[GGA-PBEsol] RuTaAl2 (space group I4/mmm): lowest zone-centre optic mode frequency (negative when imaginary) = 130.2 1/cm
[r²SCAN] Lu2Os3Zn (space group P6_3/mmc): magnetization M = 0.00 μB per atom
[r2SCAN+rVV10] BeFO3P (space group C2/m): E_exf = 14.0 meV Å⁻²
[r²SCAN] BeGe2Ru3Ti3 (space group P-62m): crystal density = 8.11 g/cm3, cohesive energy Ec = 5.70 eV per atom, electronic DOS g(EF) = 0.10 per eV per atom
[r2SCAN+rVV10, averaged at 300 K] BaN2Si (space group Cmce): direction-averaged hole mass = 0.97 m_0
[DD-r2SCANH with spin-orbit coupling] Au3K3P2 (space group R-3m): calculated energy gap = 1.62 eV
[PBEsol+SOC] C2TiV (space group P4/mmm): DOS near EF (about ±0.2 eV) = 0.407 states/eV per atom, mean Fermi velocity ⟨vF⟩ = 4.463 10⁵ m/s
[GGA-PBE] AlAsO4 (space group I-4): lowest zone-centre optic mode frequency (negative when imaginary) = 131.1 1/cm
[MACE-MPA-0+D3(BJ) (machine-learned potential)] Mo2S3Se (space group P21/m), sheet, 1 layer: cleaving energy = 0.55 J m-2
[r²SCAN] galena (PbS) (space group Fm-3m), under 4.5 GPa: a = 5.842 angstrom, crystal density = 7.969 g/cm3, mean nearest-neighbor separation = 2.921 angstrom, distance from lead to the closest atom in its first coordination shell = 2.921 angstrom, maximum first-shell bond length around lead = 2.921 angstrom, (V − V0)/V0 = -6.512 %; vs observed: PbS (Fm-3m) at ambient pressure: density = 7.59 g/cm³ (298 K); PbS (galena, Fm-3m) at ambient pressure: a = 5.936 Å
[r²SCAN] CdPbTe2 (space group R-3m), uniaxially strained by +1.2% along [0001]: ⟨ε⊥⟩ = -0.377 %
[r²SCAN] CsF6LuRb2 (space group P2_1/c) (remark: without LO-TO splitting): highest-frequency Γ mode without LO–TO splitting = 480 1/cm
[PET-OMat-S (machine-learned potential)] ordered Hf0.5Ti0.5O2 (space group I4_1/amd): Tr(κL)/3 at room temperature = 1.825 W/m-K, in-plane (⊥ c) lattice thermal conductivity at room temperature = 1.649 W/m-K, lattice thermal conductivity parallel to c (300 K) = 2.179 W/m-K, isotopically pure lattice thermal conductivity κ_pure at room temperature, averaged over x, y and z = 1.828 W/m-K
[r²SCAN] CNV2 (space group P6_3/mmc): cell volume per atom = 8.8 Å³/atom
[PBEsol with the coupling to phonons] CdNa7 (space group Fm-3m): γ = 13.58 mJ/(mol K²)
[GGA-PBEsol] Ag4Sc (space group I4/m): DOS near EF (about ±0.2 eV) = 0.347 states/eV per atom, Hill-averaged shear modulus GH = 44.06 GPa, isotropic Young's modulus in the Voigt–Reuss–Hill (VRH) scheme = 116.9 GPa, single-crystal elastic constant C11 = 153.2 GPa, single-crystal elastic constant C12 = 85.18 GPa, single-crystal elastic constant C13 = 98.50 GPa
[PET-MAD-S 1.6+D3(BJ) (machine-learned potential)] HfTiN2Cl2 (space group P21/m), sheet, 2 layers: cleaving energy = 0.26 J m-2
[r2SCAN+rVV10] GeO2 (space group P-31m): ΔEf = -1.72 eV per atom; vs observed: GeO2 (quartz type, P3121): formation enthalpy = -131.7 kcal/mol
[r²SCAN] Mo, sheared by +1.5% between the [001] and [110] axes: DOS near EF (about ±0.2 eV) = 0.565 states/eV per atom, mean Fermi velocity ⟨vF⟩ = 8.273 10⁵ m/s, orientationally averaged unscreened plasma frequency = 8.658 eV, ⟨ρλ⟩ (orientational average) = 6.252 10⁻¹⁶ Ω m², shear stress σs = 1.593 GPa; vs observed: Mo (Im-3m): product of resistivity and mean free path = 7.7 10⁻¹⁶ Ω m² (film, 295 K, by Fuchs' model, Fuchs-Sondheimer fit of resistivity against thickness); unstrained Mo (Im-3m): plasma energy = 5.78 eV (from infrared Drude fit, optical)
[r²SCAN] LaS4Zr2 (space group P2/m): shear modulus = 40 GPa, tensile modulus = 104 GPa
[PBEsol on HSE06 bands + SOC] GaBPSb (space group P3m1): μh (⊥ c, 300 K) = 2385 cm² V⁻¹ s⁻¹, hole mobility μh along [001] at room temperature = 726.6 cm² V⁻¹ s⁻¹, μh (strain-plane average, 300 K) = 2385 cm² V⁻¹ s⁻¹, μp normal to the strained plane at room temperature = 726.6 cm² V⁻¹ s⁻¹
[GGA-PBE] CrNbO4 (space group I4_1md): max. atomic moment = 2.28 μB, saturation magnetic polarisation Js = 0.00 T, ferromagnetic stabilization energy relative to the lowest competing magnetic order = -7 meV per magnetic atom
[self-consistent phonons (a learned potential corrected by r2SCAN, on DFT's structure as the potential relaxed it when warm)] CaFPZn (space group P4/nmm), temperature: 300: minimum static SCPH frequency in the supercell at room temperature with a machine-learned potential corrected to r2SCAN = 46 1/cm, lowest cell-doubling ω_static (SCPH, 300 K, r2SCAN-corrected MLP) = 46 1/cm, static ω(Γ) of the lowest optical branch at room temperature (SCPH, ML potential corrected to r2SCAN) = 77 1/cm, static frequency of the lowest zone-center optical phonon, if polar, at room temperature (SCPH, r2SCAN-corrected potential) = 77 1/cm, σ^A (300 K, SCPH, r²SCAN-corrected ML potential) = 0.27, V(300 K) from SCPH with an ML potential corrected to r²SCAN = 16.63 Å³/atom
[HSE06, on r2SCAN's cells] NaO3RbSn2 (space group R32): HSE06 bandgap deformation potential dE_g/dlnV = 2.74 eV, HSE06 gap pressure coefficient ∂Eg/∂p = -124.2 meV per GPa